DFT results

Mg2C3 (space group Pnnm) | DFT-HSE06 | theoretical bandgap 2.43 eV
Zn2Nb (space group Fd-3m) | r2SCAN+SOC | lowest q = 0 optical phonon frequency ν_opt (minus sign if imaginary) 106.7 cm-1
CdRbSb (space group P4/nmm) | r2SCAN+rVV10 | ρ 5.27 g cm⁻³ | signed distance to the hull of all other phases (positive above) -102 meV atom⁻¹ | atomisation energy per atom 2.16 eV/atom
breithauptite (NiSb) (space group P6_3/mmc), P = 10 GPa | DFT-PBE | near-Fermi-level density of states (DOS, window half-width ≈ 0.2 eV) 0.435 states/eV per atom
CuAu-ordered GaAlAs2 (space group P-4m2), -1.2% uniaxial strain along [001] | DFT-PBEsol | atomic volume 22.7 Å³ per atom
delafossite AlCuO2 (space group R-3m), (0001) biaxial strain, ε = -1% | DFT-PBEsol | lowest q = 0 optical phonon frequency ν_opt (minus sign if imaginary) 152.9 cm-1 | average lattice thermal conductivity at 300 K 69.88 W m-1 K-1 | κ_ph(300 K) perpendicular to the c axis 65.56 W m-1 K-1 | average lattice thermal conductivity of the isotopically pure crystal at 300 K 70.91 W m-1 K-1; vs lab value: unstrained AlCuO2 (delafossite, R-3m): thermal conductivity = 3.5 W/(m K) (298 K, bulk material)
ordered BaTe0.25Se0.75 (space group Pm-3m) | PET-OMAD-S (machine-learned potential) | compression modulus 36 GPa
Mg3SbAs (space group R-3) | r2SCAN+rVV10 | ρ 3.61 g cm⁻³ | signed distance to the hull of all other phases (positive above) 64 meV atom⁻¹ | atomisation energy per atom 2.83 eV/atom
Mn7Sr4As6Se2 (space group Cm) | r2SCAN+rVV10 | atomic volume 24.0 Å³ per atom
FeScGe (space group P-62m) | DFT-PBE | magnetization M 0.00 Bohr magnetons per atom
HfTaSe4 (space group P2/m), sheet, 2 layers | PBE+D3(BJ) | energy of cleavage 0.55 J/m^2
chalcopyrite InCuTe2 | DFT-PBEsol | C44 28.50 GPa | Poisson's ratio (Hill) 0.319 | polycrystalline longitudinal elastic wave velocity v_l 3.591 km/s | v_t (polycrystal) 1.851 km/s | Debye temperature from elastic constants 199.5 K; vs lab value: Poisson's ratio = 0.313, longitudinal speed of sound = 3.52 km/s (at room temperature, by ultrasonic pulse-echo, on a polycrystal), transverse speed of sound = 1.853 km/s (polycrystal, 295 K, ultrasonic pulse-echo), Debye temperature = 195 K (calorimetric, specific heat)
MnBi2Se2Te2 (space group R-3m), sheet, 1 layer | PET-OMat-S+D3(BJ) (machine-learned potential) | energy of cleavage 0.36 J/m^2
AuCu3-type In3Y (space group Pm-3m), (001) biaxial strain, ε = +0.5% | DFT-r2SCAN | (ρλ)_ab 11.55 10⁻¹⁶ Ω m² | c-axis resistivity–mean free path product 10.34 10⁻¹⁶ Ω m² | strain energy E_s 0.493 meV atom⁻¹ | avg. in-plane stress (+ = tension) 0.630 GPa
triethyl(dimethylamido)tin(IV) at a process temperature of 120 °C | B3LYP-D3(BJ) | E_TS on oxide -0.62 eV | reaction energy (oxide surface) -0.79 eV
BeHfK3P3(010) slab (space group Pmn2_1) | r2SCAN+rVV10 | work function φ 1.57 eV
Bi2CdPd5Mg2 (space group R3m) | DFT-r2SCAN | ΔH_f -0.44 eV/atom
Zn4Pt2Ir3Mg (space group P4/mmm) | DFT-r2SCAN | ρ 14.86 g cm⁻³ | atomisation energy per atom 4.45 eV/atom | DOS at E_F 0.36 per eV per atom
PdIn (space group P-6m2) | PET-OMat-S (machine-learned potential) | atomic volume 18.8 Å³ per atom
BiSn2Sr (space group P4/mmm), wavelength: 633, thickness: 10 | PBE, from the optical spectrum | free-carrier plasma energy 6.57 eV
Cr2Na7Cl11 (space group C2) | r2SCAN+U | ΔH_f -1.81 eV/atom
Zn2Au3PdZr2 (space group P-4m2) | DFT-PBE | ΔH_f -0.52 eV/atom
alpha-Li3Sb | DFT-PBEsol | hole effective mass m_h* harmonically averaged over directions 0.439 m0 | Hill shear modulus 25.05 GPa | VRH Young's modulus 58.71 GPa | C11 77.00 GPa | C12 16.11 GPa | C13 1.68 GPa
ordered BeTe0.25S0.75 (space group P-43m) | PET-OMAD-S (machine-learned potential) | enthalpy of mixing ΔH_mix from the F-43m end members BeTe and BeS 85.15 meV atom⁻¹